Task: give the experimental result for PtS2 (P-3m1, 3 atoms per cell, diffraction).
Answer: volume of the unit cell 55 Å³

Q: What volume of the unit cell has been measured for Cs3Er2Br9 (Cs3Tl2Cl9 type, R-3c, hexagonal axes, 84 atoms per cell, Guinier powder diffraction)?
A: 3090 Å³.

Task: give the experimental result for C2N2Se3 (Pnma, Z = 4, diffraction structure refinement).
Answer: volume of the unit cell 616 Å³

Q: What volume of the unit cell has been measured for Tl2S5 (P212121, Z = 4, diffraction)?
A: 727 Å³.

Q: What volume of the unit cell has been measured for GaH16C6NO (P21, Z = 2, 153 K, diffraction)?
A: 452 Å³.

Task: give the experimental result for K2S (cF12, Fm-3m, 12 atoms per cell).
Answer: volume of the unit cell 405 Å³

Q: What volume of the unit cell has been measured for YRh4Ge2 (Pnma, Z = 4, X-ray diffraction)?
A: 433 Å³.

Task: give the experimental result for LaBr3 (P63/m, 8 atoms per cell).
Answer: volume of the unit cell 248 Å³